1. Ni6Pt5 (space group P1): PBEsol+DMFT at 600 K with a fixed double counting magnetic-ion PDOS normalized to the total DOS at the poorer DMFT gap edge (0 when the gap is absent or determined by a wide band) 0.00 %, electronic heat capacity coefficient by DMFT 98 mJ/(mol K²)
2. CsCl-type CsBr (space group Pm-3m): DFT (r2SCAN) orientation-averaged linear thermal expansion coefficient α_L(300 K) 44.96 ppm/°C, Grüneisen γ(300 K) 2.070, heat capacity C_p at 300 K 53.66 J/(mol K), entropy (298.15 K) 113.80 J/(mol K) [expt.: linear thermal expansion coefficient = 47 10⁻⁶/K (300 K), Grüneisen parameter = 1.93 (298.15 K, thermodynamic), heat capacity = 51.8 J/(mol K) (298 K), standard entropy = 113.05 J/(mol K) (298 K)]
3. cubic Hf2Co6C (space group Fm-3m, no. 225): PBEsol+DMFT Sommerfeld coefficient γ 38.664 mJ/(mol K²)
4. cubic Ti3Sn (space group Pm-3m, no. 221): PBEsol+DMFT Sommerfeld coefficient γ 18.464 mJ/(mol K²)
5. orthorhombic BaInSn3 (space group Cmcm, no. 63): DFT (r2SCAN) formation energy relative to the convex hull 41 meV per atom, E_coh 3.24 eV per atom, DOS(E_F) 0.38 per eV per atom, Sommerfeld parameter γ from the bare DOS at E_F 4.45 mJ/(mol K²), crystallographic density D_x 6.31 g/cm^3, energy of formation including the spin-orbit interaction -0.402 eV per atom
6. SrWNiP2 (space group I-4m2): DFT (r2SCAN) formation energy relative to the convex hull 41 meV per atom, E_coh 4.97 eV per atom, DOS(E_F) 0.43 per eV per atom, Sommerfeld parameter γ from the bare DOS at E_F 5.05 mJ/(mol K²), crystallographic density D_x 6.99 g/cm^3, energy of formation including the spin-orbit interaction -0.727 eV per atom
7. orthorhombic RaSrCu3AmO7 (space group Pmm2, no. 25): DFT (r2SCAN) E_coh 4.79 eV per atom, DOS(E_F) 0.36 per eV per atom, Sommerfeld parameter γ from the bare DOS at E_F 11.2 mJ/(mol K²), crystallographic density D_x 8.20 g/cm^3, energy of formation including the spin-orbit interaction -1.954 eV per atom
8. trigonal CsScMo2O8 (space group P-3m1, no. 164): PBEsol, harmonic, at constant volume PBEsol harmonic phonon heat capacity C_V at 298 K 229 J/(mol K)